{"compound": "Ca4IrO6", "space_group": "R-3c", "method": "HSE06", "theoretical band gap [eV]": 1.3}
{"compound": "Li2La2PdPt3O8", "space_group": "Pmm2", "method": "HSE06", "theoretical band gap [eV]": 0.6}
{"compound": "Cs2NaLi2I5", "space_group": "C2/m", "method": "HSE06", "theoretical band gap [eV]": 5.0}
{"compound": "LiCaPuCl6", "space_group": "P-31c", "method": "HSE06", "theoretical band gap [eV]": 3.6}
{"compound": "ZnAu", "space_group": "R-3m", "system": "superlattice, 4/4 stacking", "measured": "ZnAu (CsCl type, Pm-3m): band gap 0 eV (a metal, no gap)", "method": "r2SCAN+SOC", "theoretical band gap [eV]": 0.0}
{"compound": "In3Te4I", "space_group": "C2", "method": "HSE06", "theoretical band gap [eV]": 1.6}
{"compound": "Ti4Te3SeH4I4", "space_group": "R3m", "method": "HSE06", "theoretical band gap [eV]": 1.5}
{"compound": "Pt2NiAgCo8", "space_group": "P2/m", "system": "+1% uniaxial strain along [010]", "method": "r2SCAN", "theoretical band gap [eV]": 0.0}
{"compound": "Rb2ZnCr2Se4", "space_group": "P42/nnm", "method": "HSE06", "theoretical band gap [eV]": 0.4}
{"compound": "KTlCdF6", "space_group": "P312", "method": "HSE06", "theoretical band gap [eV]": 5.1}
{"compound": "Ta2NiB3", "space_group": "Fmmm", "method": "r2SCAN", "theoretical band gap [eV]": 0.0}
{"compound": "anatase-type ZrO2", "space_group": "I41/amd", "measured": "ZrO2 (P21/c): band gap 5.5 eV", "method": "HSE06 with spin-orbit coupling", "theoretical band gap [eV]": 5.5}